We ran HSE06 multiphonon and radiative capture coefficients in Shockley-Read-Hall statistics on the Ba impurity in a 10 nm Ga20In16N36 layer and found that its base-10 logarithm of the SRH lifetime τ_SRH is -9.45 s.
We ran r2SCAN+rVV10 on BaFeO2(OH) (Ima2) and found that its average volume per atom is 12 Å³ per atom.
When WNb2CN2 (P-6m2) is calculated with DFT-PBEsol, the bulk modulus B0 is 339 GPa.
When KMoF4 (C2/c) is calculated with DFT-r2SCAN, the ΔHf is -2.8 eV per atom.
When YScAl2N4 (Pmm2) is calculated with DFT-PBE (remark: doubtful), the average electronic part of the relative permittivity is 8.199.
When InSeCl (Pmmn) is calculated with r2SCAN+rVV10, averaged at 300 K, the avg. mh* is 0.65 m₀.
When NaLiCu2O4 (P-1) is calculated with DFT-HSE06, the theoretical smallest direct gap is 2.78 eV.
When Cu2ZnCl4 (I-42m) is calculated with AFQMC on cohesion (against r2SCAN), the cohesive energy correction ΔE_coh from AFQMC is 0.03 eV per atom.
When ordered Ga0.5In0.5N (P3m1) is calculated with DFT-HSE06, the theoretical bandgap energy is 1.3 eV. As measured, Ga0.5In0.5N (alloy, wurtzite, P63mc) has a band gap of 1.75 eV (film, 295 K, optical absorption).
We ran DFT-PBEsol on L12 Pd3Sn (Pm-3m) (remark: without LO-TO splitting) and found that its highest-frequency Γ mode without LO–TO splitting is 207 cm^-1.
We ran DFT-r2SCAN on Ta3Mn3C (I41md) and found that its net magnetization is 0.3 μB/atom.
When Li4H3(OH) (R3m) is calculated with r2SCAN+rVV10, the mass density is 1.13 g/cm^3, the E_hull (compound itself excluded from the hull) is 60 meV/atom and the atomisation energy per atom is 2.90 eV per atom.
When zinc-blende ZnSe is calculated with DFT-PBEsol, the mean κ_lat (T = 300 K) is 19.67 W/(m K) and the direction-averaged lattice contribution to the thermal conductivity at 300 K with every element isotopically pure is 20.69 W/(m K). In the lab, it shows a thermal conductivity of 0.19 W/(cm K) (300 K, lattice part).
When NaCo2AuO4 (P-3m1) is calculated with r2SCAN+U, the ΔHf is -1.2 eV per atom.
We ran DFT (LDA) on AgNi (P-3m1) (same cell size and shape as RuNi) and found that its electronic DOS in a window of about ±0.2 eV centered on the Fermi energy is 1.013 states/eV per atom, its average vF is 2.608 10⁵ m/s, its spin polarization ratio near the Fermi energy is -59.63 % and its max. atomic spin moment ms is 0.463 μ_B.
When a nanosheet of BN (P-6m2) (thickness of 4 layers) is calculated with r2SCAN+rVV10, the energy of cleavage is 0.4 J m-2.
We ran DFT-PBEsol on elpasolite Cs2NaInF6 and found that its length of lattice vector a is 8.871 angstrom, its mass density is 4.925 g/cm^3 and its mean nearest-neighbor separation is 2.330 angstrom. When Cs2NaInF6 (Fm-3m) is measured, a = 8.905 Å (diffraction) and the density is 4.87 g/cm³ (K2NaCrF6 type, X-ray density).
We ran B3LYP-D3(BJ) on HF + O=C(O)C(F)(F)C(F)(F)F (225 °C, 1000 Pa) (remark: the pressure is the additive's, beside 1,000 Pa of HF) and found that its transition state energy ETS with the helper molecule on nitride is -0.48 eV and its co-reactant-assisted TS energy on oxide is 0.25 eV.
We ran DFT-HSE06 on KBa2Ta3O10 (Amm2) and found that its net magnetization is 0.0 μB/atom.
We ran DFT-r2SCAN on Cs2C7N10 (P1) and found that its mass density is 2.43 g/cm^3, its E_hull (compound itself excluded from the hull) is 45 meV/atom and its atomisation energy per atom is 5.51 eV per atom.
When Li2MnO2 (Immm) is calculated with r2SCAN+rVV10, the ΔHf is -2.0 eV per atom.
We ran r2SCAN+rVV10 on Tl2TeSe4 (Cmcm) and found that its G-modulus is 11 GPa and its Young's modulus is 29 GPa.
We ran DFT-r2SCAN on ZrTa2Ni9 (I4/mmm) and found that its G-modulus is 93 GPa and its Young's modulus is 245 GPa.
When a sheet of SnPtSe4 (P2/m) (1 layer) is calculated with PBE+D3(BJ), the energy of cleavage is 0.5 J m-2.
We ran r2SCAN+rVV10 on LiAlC (P63mc) and found that its mass density is 2.60 g/cm^3, its E_hull (compound itself excluded from the hull) is 167 meV/atom and its atomisation energy per atom is 4.43 eV per atom.
We ran DFT-HSE06 on wurtzite ZnO (P63mc) and found that its theoretical bandgap energy is 2.5 eV. Experiment gives it a band gap of 3.37 eV (powder, 10 K, photoluminescence).
When half-Heusler HfPtGe (biaxially strained by +2% in the (110) plane) is calculated with DFT (LDA), the E_strain is 12.51 meV/atom and the average of the two in-plane principal stresses (tension taken as positive) is 5.299 GPa.
We ran DFT-PBEsol on Ti2AlC MAX phase (P63/mmc) ((0001)-plane biaxial strain: +2%, cell clamped out of plane) and found that its electronic DOS in a window of about ±0.2 eV centered on the Fermi energy is 0.331 states/eV per atom, its E_strain is 12.55 meV/atom and its average of the two in-plane principal stresses (tension taken as positive) is 7.077 GPa.
We ran PBE+D3(BJ) on hexagonal La2O2S (biaxially strained by +2.4% in the (0001) plane) and found that its average volume per atom is 20 Å³ per atom. Experiment gives unstrained La2O2S (P-3m1) a volume of 19.70 Å³/atom (diffraction).
We ran DFT-PBEsol on Pt2CuIn (P4/mmm) and found that its ΔHf is -0.4 eV per atom.
When TaNbMo2 (P2/m) is calculated with DFT-PBEsol, the lowest optical phonon frequency at Γ (imaginary shown as negative) is 147.7 cm^-1, the electron-phonon coupling strength λ is 0.310 and the electron MFP at 300 K is 13.59 nm.
We ran r2SCAN+rVV10 on VO2F (Cmcm) and found that its net magnetization is 0.0 μB/atom.